Laboratory data

Na2Te (C1, Fm-3m, Z = 4) by measurement -> unit cell volume 388.1 Å³
V (Im-3m, 2 atoms per cell, diffraction) by measurement -> unit cell volume 27.46 Å³